Computed values

compound & symmetry & case & lab value & functional & remark & result \\
\hline
Ca-Mg-Bi compound CaMg₂Bi₂ & P3̄m1, No. 164 & - & volume 29.57 Å³/atom (173 K, diffraction) & PET-MAD-S 1.6 (machine-learned potential) & - & V/N 30 Å³ per atom \\
technetium phosphide TcP₄ & P1̄, No. 2 & - & - & HSE06 hybrid DFT & - & computed band-gap energy 0.9 eV \\
α-BaZn₂P₂ & - & - & - & DD-RSH-CAM with spin-orbit coupling & - & computed band-gap energy 1.0 eV \\
arsenopyrite-type RuSbTe & P2₁/c, No. 14 & - & density 8.87 g/cm³ (arsenopyrite type, 298 K, X-ray density) & r²SCAN+rVV10 & - & theoretical density 8.80 g/cc; cohesive energy per atom 4.37 eV/atom \\
NiCuAl & P3m1 & - & - & DFT (PBE) & without LO-TO splitting & top zone-centre optical mode 332 cm⁻¹ \\
BeP2N4 & R-3 & - & - & r2SCAN meta-GGA & - & low-frequency dielectric constant 8 \\
NaCl-type caesium hydride & - & - & - & DFT (PBEsol) & - & low-frequency dielectric constant 10 \\
rock-salt zirconium monosulfide & - & - & - & r2SCAN meta-GGA & - & minimum ħω_p over polarizations 9.05 eV; integrated solar absorptance A_sol of an optically flat surface 11 %; T_vis (daylight, 200 nm thick film) 0.0 % \\
Zn₂STe & R3m, No. 160 & -1% uniaxial deformation along [0001] & - & PET-MAD-S 1.6 (machine-learned potential) & - & V/N 24 Å³ per atom \\
Zn₂SSe & P4̄m2, No. 115 & biaxially strained by +4.5% in the (001) plane & - & PET-OMAD-S (machine-learned potential) & - & strain energy per atom 20.22 meV/atom; average in-plane normal stress (+ tensile, − compressive) 3.280 GPa \\
KLiSiF₆ & F4̄3m, No. 216 & - & - & r²SCAN, of the electrons alone, at long wavelengths & - & refractive index anisotropy (Δn) 0.000; n 1.379 \\
Au-Cu-Sn compound AuCuSn₂ & P3̄m1, No. 164 & - & - & SevenNet-0 (machine-learned potential) & - & V/N 21 Å³ per atom \\